CoCu [#166], pressure: 2 GPa
functional: MEAM (force field)
V/N: 11.5 A^3/atom

Tl₂Te₃ [#9]
functional: r²SCAN-L
V/N: 37.0 A^3/atom
observed: volume = 32.91 Å³/atom (diffraction)